With the Bethe-Salpeter equation (on r2SCAN's bands), we obtain for tetragonal K₅(CN₂)₂(N₃) [I4/mmm] an E_b^BSE (lowest singlet exciton) of 1.621 eV, an energy spacing from the lowest singlet (S_1) to the first bright excitonic state of 739 meV, a total oscillator strength of the lowest bright exciton of 0.16 per nm³, an oscillator strength f of the lowest-energy bright exciton, maximized over light polarization of 0.5 per nm³ and an exciton singlet–triplet splitting of 1145.1 meV.

Calculations on orthorhombic PrFe₂SiC [Cmcm] (ISPIN = 1) with DFT-PBE yield a crystallographic density D_x of 6.90 g/cm^3 and a N(E_F) of 0.87 per eV per atom.

Calculations on tetragonal PtS with GFN1-xTB (tight binding) (remark: doubtful: it relaxed to a cell whose proportions differ from the given one's by over 8%) yield a cell volume per atom of 18.6 Å3/atom. As measured, it has a volume of 18.36 Å³/atom (diffraction).

With DFT-r2SCAN, we obtain for orthorhombic RuSb₂Te [Immm] a cell volume per atom of 25.5 Å3/atom.

Calculations on orthorhombic FeO [Amm2] with r2SCAN+U yield a maximum on-site magnetic moment of 3.41 μB, a saturation magnetization of 0.00 T and a ferromagnetic stabilization energy relative to the lowest competing magnetic order of -53 meV per magnetic atom. As measured, FeO (Fm-3m) has an ordered moment of 4.03 μB (for Fe, for the composition Fe₀.₉₉O, at 8 K, by neutron diffraction, on a powder).

With SevenNet-l3i5 (machine-learned potential), we obtain for tetragonal NaMn₂InS₄ [I4̄2m] a lowest q = 0 optical phonon frequency ν_opt (minus sign if imaginary) of 78.72 1/cm.

Calculations on monoclinic HfMoSb₄ [Cm] with r2SCAN+rVV10 yield an enthalpy of formation of -0.26 eV/atom.

With r2SCAN+rVV10, we obtain for rhombohedral KSn₂Sb₂ [R3̄m] a computed energy gap of 0.00 eV.

Calculations on triclinic MnGa₃O₆ [P1̄] with DFT-PBE yield a net spin moment of 0.40 μB/atom.

With DFT-HSE06, we obtain for trigonal Mg₂Zn₅Ge₄TeO₁₈ [P3] a computed smallest valence-to-conduction band separation at the same k-point of 4.32 eV.

With HSE06@PBE, we obtain for ilmenite-type LiAsO3 [R-3] (-0.8% biaxial strain in the (0001) plane) a computed direct band gap of 5.890 eV.

Calculations on hexagonal close-packed Y (biaxially strained by -1.5% in the (112̄0) plane) with MEAM (force field) yield a cell volume per atom of 32.6 Å3/atom. Measurements on unstrained Y (P63/mmc) find a volume of 33.79 Å³/atom (diffraction).

Calculations on a sheet of trigonal Mg₄H₂O₅ [P3̄m1] (layer count 2) with PBE+D3(BJ) yield an energy of cleavage of 0.75 J/m^2.

With DFT-PBEsol, we obtain for epsilon-HfH₂ a C33 of 184.1 GPa, a C44 of 47.84 GPa, a ν_VRH of 0.383, a longitudinal sound velocity v_l (polycrystalline) of 4.217 km/s, a transverse sound velocity v_t of the polycrystalline aggregate of 1.835 km/s and a Debye temperature from elastic wave velocities of 302.8 K.

Calculations on orthorhombic YReSi [Pnma] with DFT-r2SCAN yield a G of 81 GPa and a modulus of elasticity in tension of 201 GPa.

With DFT-HSE06, we obtain for triclinic MgS₂O₇ [P1] a computed energy gap of 7.62 eV.